Crystal & Space group & experiment & Theory & Fe spin moment [μ_B] \\
\hline
orthorhombic FeLaO₃ & - & ordered moment 4.4 μB (for Fe, at 110 K, by neutron diffraction, on a polycrystal) & r2SCAN & 3.82 \\
Fe₂As & P4/nmm, #129 & ordered moment 1.28 μB (Cu2Sb type, for Fe, site M(I)) & revTPSS & 1.96 \\